Computed values

LuRu (space group Pm-3m)
functional: DFT-r2SCAN
volume: 18.2 Å³/atom
observed: volume 18.45 Å³/atom (diffraction)

L12 YPt3
functional: DFT-r2SCAN
unscreened plasma energy of free electrons: 5.06 eV
lowest plasmon: 12.98 eV
sunlight absorbed by an opaque piece: 44 %
daylight through a 10 nm film: 12 %
mean interband ε2 from 800 to 2500 nm: 16

KIrS2 (space group R-3m, #166)
functional: DFT-HSE06
calculated least direct gap: 2.50 eV
calculated band gap with spin-orbit coupling: 2.35 eV
calculated least direct gap with spin-orbit coupling: 2.50 eV

SrMgCu (space group Immm, #71)
functional: DFT-r2SCAN
permittivity at 633 nm (ε1): -9.2
permittivity at 633 nm (ε2): 11

Fe3C2 (space group Cmcm, #63)
functional: DFT-r2SCAN
remark: doubtful
volume: 8.7 Å³/atom

BaMg2N2 (space group P-3m1), at 3 GPa
functional: r2SCAN0
calculated band gap: 2.84 eV

Zr4Se3S (space group I4mm, #107)
functional: DFT-PBEsol
bulk modulus: 100 GPa

bcc V
functional: DFT-r2SCAN
shear modulus: 30.0 GPa
Young's modulus: 85.6 GPa
Poisson ratio: 0.43
density: 6.38 g/cm³
hydrostatic bulk modulus: 194 GPa
universal anisotropy index: 2.5
observed: shear modulus 47 GPa (300 K), Young's modulus 130 GPa (293 K), Poisson's ratio 0.365 (isotropic), density 6100 kg/m³ (at STP), bulk modulus 161.9 GPa (isothermal)